{"compound": "W7Ti", "space_group": "P-4m2", "method": "PET-MAD-S 1.6 (machine-learned potential)", "cell volume per atom [Å³ per atom]": 16.2}
{"compound": "4H-silver", "space_group": "P63/mmc", "system": "pressure: 7.5 GPa", "method": "PBE+rVV10L", "cell volume per atom [Å³ per atom]": 16.4, "lab value": "Ag (P63/mmc) at ambient pressure: volume = 18.04 Å³/atom (diffraction)"}
{"compound": "GdPaPt2", "space_group": "P21/m", "method": "r2SCAN", "cell volume per atom [Å³ per atom]": 22.5}
{"compound": "NiCuAl2", "space_group": "P4/mmm", "method": "PBE", "cell volume per atom [Å³ per atom]": 12.6}
{"compound": "Co3GeSi2", "space_group": "Pnma", "method": "r2SCAN", "cell volume per atom [Å³ per atom]": 12.0}
{"compound": "GaCrSe3", "space_group": "R3m", "method": "r2SCAN+rVV10", "cell volume per atom [Å³ per atom]": 22.5, "lab value": "GaCrSe3 (Pnma): volume = 23.41 Å³/atom (diffraction)"}
{"compound": "half-Heusler MgCuSb", "space_group": "F-43m", "method": "r2SCAN", "cell volume per atom [Å³ per atom]": 19.7, "lab value": "volume = 19.55 Å³/atom (diffraction)"}
{"compound": "SrCaO2", "space_group": "R-3m", "system": "+1.2% uniaxial strain along [0001]", "method": "PBE", "cell volume per atom [Å³ per atom]": 15.9}